According to WC, InTaTiC [P63mc, #186] (at the lattice parameters of TiVInC) has a computed band gap of 0.00 eV.
At the DFT-PBEsol level, AlIn2Sc3N6 [P-3m1, #164] (remark: without LO-TO splitting) shows a highest phonon wavenumber at q = 0 (without LO–TO splitting) of 667 1/cm.
At the r²SCAN+U and HSE06 level, CoZnCaF6 [P-31c, #163] shows a static dielectric constant of 6.6.
At the DFT-r2SCAN level, Au6BaSi2 [P4/mmm, #123] shows an electric field gradient V_zz at Ba of -2.52 ×10²¹ V/m², an EFG asymmetry (Ba) of 0.00, a modulus of the barium nuclear quadrupole coupling e²Qq/h of 14.4 MHz, a frequency of the uppermost Ba NQR line of 7.20 MHz, an electric field gradient V_zz at Si of 2.12 ×10²¹ V/m² and an EFG asymmetry (Si) of 0.00.
According to DFT-r2SCAN, SnCuDy3S7 [P63, #173] has a hole effective mass in the ab plane of 1.0 m0 and a c-axis hole effective mass of 2.7 m0.
According to a test of r²SCAN+U's magnetic order (no splitting calculated), CuSO4 [C2/c, #15] (remark: not an altermagnet) has an average altermagnetic splitting ⟨ΔE⟩ from HSE06 of 0.000 eV.
At the DFT-r2SCAN level, IrLaSr2O6 [R-3, #148] shows a magnetic ordering temperature in the mean-field approximation of 157 K, a Weiss constant θ of 157 K and a magnon bandwidth of 56 meV.
According to r²SCAN+rVV10 with HSE06 band edges, Si on Al's site in Sr3Al2As4 [C2/c] has a no. of unpaired electrons for defect charge +1 of 0.00, a no. of unpaired electrons for defect charge 0 of 1 and a no. of unpaired electrons for defect charge -1 of 0.00.
At the HISS level, NaAg3SnSe4 [P-43m] shows a computed band gap of 1.60 eV.
At the DFT-r2SCAN level, Cd2OSe [Cmc21, #36] (remark: may be too low, without LO-TO splitting) shows a max. phonon frequency of 489 1/cm.
According to DFT-r2SCAN, Cu2Yb [Imma, #74] has a C44 of 32.1 GPa, a C55 of 44.6 GPa and a C66 of 27.9 GPa.
At the r²SCAN+rVV10 level, cubic Si(111) on top of β-TeO3(10-11) shows an ideal work of separation (W_sep) of 4.42 J m-2, a shortest film–substrate distance of 1.61 Å and an interfacial dipole energy of -0.909 eV.
At the r²SCAN+U level, BaCr2PaO8 [P-1] shows a magnetic ordering temperature in the mean-field approximation of 27 K, a Weiss constant θ of 25 K and a magnon bandwidth of 21 meV.
At the DFT-HSE06 level, Al2PtCo3Ir2 [Pmmm, #47] (under biaxial strain of +0.5% in the (001) plane) shows a computed band gap of 0.00 eV.
At the DFT-r2SCAN level, recoil-free γ-ray resonance absorption by antimony-121 in SnFeSbO6 [P42nm, #102] shows a chemical isomer shift of antimony with respect to InSb of 8.21 mm/s, an eQV_zz(Sb) of 2.04 mm/s, an electric field gradient V_zz at Sb of -4.66 ×10²¹ V/m² and an EFG asymmetry (Sb) of 0.41.
According to r²SCAN+U, Pu3CoRb2O12 [P-1, #2] has an E_above_hull of 72 meV per atom and a mass per unit volume of 6.72 g cm⁻³.
At the r²SCAN+rVV10 level, C17H10Br2O4S [P-1, #2] shows an electron effective mass m_e* at 7° to [10−1] of 4.0 m0, an electron effective mass m_e* at 21° to [1−11] of 8.1 m0 and an electron effective mass m_e* at 24° to [111] of 21 m0.
According to HSEsol, CuScY [I4mm, #107] has an elastic tensor component C13 of 43.70 GPa, an elastic tensor component C33 of 115.6 GPa, an elastic tensor component C44 of 36.54 GPa, a VRH Poisson's ratio of 0.264, a longitudinal wave velocity of the polycrystalline aggregate of 4.836 km/s and a v_t (polycrystal) of 2.738 km/s.
At the r²SCAN+rVV10 level, CrCuFr2Se4 [Fddd, #70] shows an average Bader charge of Fr of 0.81 e, an average Bader charge of Cu of 0.42 e, an average Bader charge of Cr of 1.18 e and an average Bader charge of Se of -0.81 e.
According to r²SCAN+rVV10, CrMnTl2S4 [Fddd, #70] has a splitting between the top valence band and the next same-spin band of 0.26 eV.
At the r²SCAN+D3(BJ) level, Al4In2Sb3As3 [P3m1, #156] shows a formation enthalpy of -0.28 eV/atom.
According to r²SCAN+U, Na2MnCrF7 [P3121] has an electron DOS effective mass of 7.7 m0, a N_c at 300 K of 5.3e+20 cm^-3, a splitting between the lowest CB and the next like-spin CB of 0.00 eV, a separation between the spin-up and spin-down conduction band minima of 0.17 eV, a m_h of 46 m0 and a hole DOS effective mass of 15 m0.
According to DFT-r2SCAN, GaWFe2 [Fm-3m, #225] has a L* (CIELAB colour) of 77, a CIELAB red-green coordinate a* of 1, a b* of 0.00 and a CIE 1976 a,b chroma of 1.
According to r²SCAN+U, VMn2SbO6 [P1, #1] has a volume of 11.5 Å³/atom.
At the DFT-r2SCAN level, Y2SiO4S(011) [Pbcm, #57] (outermost layer O, subsurface S, from the bulk band edges) shows a surface EA of 1.84 eV.
According to r²SCAN+rVV10, Fm-3m Pt(100) on Imma SiB3(100) has a shortest film–substrate distance of 2.11 Å and an interfacial dipole energy of 0.515 eV.
At the DFT-r2SCAN level, Mg3PdAu2 [P4/mmm] shows a maximum ρλ over the transport axes of 11.3 ×10⁻¹⁶ Ω m².
At the DFT-r2SCAN level, Mg2Ti3 [R-3m, #166] shows a density of electronic states g(E) within roughly 0.2 eV on either side of the Fermi level of 1.037 states/eV per atom, a spin polarization near the Fermi level of -3.70 % and a maximum local spin moment of 1.062 μB.
According to PET-MAD-S 1.6 (machine-learned potential), MgCO3 [P321, #150] (under uniaxial strain of -2% in the [0001] direction) has a volume of 9.3 Å³/atom. When unstrained MgCO3 (R-3c) is measured, the volume is 9.32 Å³/atom (diffraction).
According to DFT-r2SCAN, Ga2MgSiN4 [Pmn21, #31] (temperature: 300) has a highest directional κ_L at 300 K (r2SCAN) of 80.55 W/(m K), a direction-averaged phonon thermal conductivity of the isotopically pure crystal at 300 K from the Boltzmann transport equation with r2SCAN of 80.08 W/(m K), a proportion of heat-carrying phonon scattering due to four-phonon interactions in an r2SCAN BTE calculation at 300 K of 2.0 %, a phonon MFP at 50% of cumulative κ_L at 300 K from the Boltzmann transport equation with r2SCAN of 450.1 nm, a κ_ph,a (300 K, r2SCAN BTE) of 80.55 W/(m K) and a r2SCAN lattice thermal conductivity κ_L in the b direction at 300 K from the phonon Boltzmann equation of 71.42 W/(m K).
At the DFT-r2SCAN level, Pt2B [Pnnm, #58] shows a volume of 13.1 Å³/atom.
At the DFT-r2SCAN level, NiSi2P3 [Imm2, #44] shows a superconducting transition temperature for μ* = 0.10 of 0.00 K and a superconducting transition temperature for μ* = 0.16 of 0.00 K.